Simulation summary

r2SCAN+D3(BJ) run on In3PAs2 (Pmm2) finished: computed bandgap energy = 0.35 eV [experiment: In3PAs2 (alloy, F-43m): band gap 0.7 eV (0 K, transmission edge and photoluminescence)]
DFT (r2SCAN) run on α-quartz SiO2, oxygen-site carbon paired with silicon-site arsenic (remark: As_Si–C_O(-3) has rearranged away from the named sites; the host may rearrange around As_Si–C_O(-3); As_Si–C_O(-3) may not be converged; As_Si–C_O can rearrange into a lower defect) finished: (-1/-3) thermodynamic transition level above the valence band edge = 6.07 eV
r2SCAN+rVV10 run on MnPS3 (R-3) finished: energy above hull (E_hull) = 0.0 meV per atom, cohesive energy = 3.92 eV/atom, mass per unit volume = 2.98 g cm⁻³
HISS run on rock-salt InAs (Fm-3m), -4.5% strain applied along the [110] axis finished: average DOS within approximately ±0.2 eV of the Fermi level = 0.408 states/eV per atom, ⟨vF⟩ = 8.999 10⁵ m/s, uniaxial tensile stress (negative in compression) = -4.000 GPa
DFT (r2SCAN) run on Nb3WMo (C2/m) finished: average Nb Bader charge = 0.38 e, average W Bader charge = -0.67 e, average Mo Bader charge = -0.47 e
DFT (r2SCAN) run on β-Si3N4 (P63/m), O on N's site next to a vacancy of N (remark: the host may rearrange around O_N(0)) finished: Eb (positive if bound) for (O_N–V_N)^{-1} formed from O_N^{0} + V_N^{-1} = 1.55 eV
r2SCAN+rVV10 with HSE06 band edges run on Cu6NbVTe8 (P-42m), copper-site magnesium, Wyckoff position 2f (0.5, 0, 0.5), growth conditions most favorable for the defect finished: defect formation energy E^f for a mid-gap Fermi level = 1.21 eV
DFT (r2SCAN) run on La2Mg4FeCu (Amm2) finished: magnetization = 0.12 T, spin polarization at EF = -29 %
HISS run on Ca2Pd4CuAs3 (P-4m2), neutral calcium-on-palladium antisite (site 2 of 3), 30-atom supercell finished: average DOS within approximately ±0.4 eV of the Fermi level = 0.273 states/eV per atom
r2SCAN shifted to the HSE06 gap run on K3Sr2PtO6 (C2/m) finished: computed absorption onset relative to the band gap = 0.00 eV, threshold energy for direct absorption of 10 per micrometer = 1.28 eV, direct contribution to the absorption coefficient at 589 nm = 0.94 per μm, maximum theoretical PV efficiency for a 0.5-micrometer-thick absorber (direct absorption only) = 28.1 %
r2SCAN with HSE06 band edges run on ZrCo/SiGe(110) (remark: this method failed its lab check) finished: Schottky barrier to the conduction band = 0.46 eV, Schottky barrier to the valence band = 0.58 eV
r2SCAN+SOC run on BaIrPtO6 (P312), +0.5% biaxial strain in the (0001) plane finished: largest on-site spin moment = 1.166 μ_B, highest atom-resolved orbital moment mL in absolute value = 0.031 μ_B
DFT (r2SCAN) run on Nb2RhIr (P4/mmm) finished: DOS at the Fermi level (SOC included) = 0.79 per eV per atom, E_coh with spin-orbit coupling = 6.61 eV/atom
DFT (r2SCAN) run on Zr2PdCu (P4/mmm) finished: ħω_p (intraband, unscreened) = 4.30 eV, lowest plasmon energy = 13.12 eV, LSPR quality factor −ε′/ε″ (λ = 633 nm) = 0.55, solar absorptance at zero transmittance = 36 %, daylight transmission at 10 nm thickness = 38 %, width of the energy range where the principal components of Re ε differ in sign = 0.00 eV
DFT (r2SCAN) run on ScPt/ZnS(001) finished: energy per unit interface area = -0.50 J/m²
r2SCAN+rVV10 run on C14H21NO4 (P-1) finished: energy separation between the two highest valence bands = 0.01 eV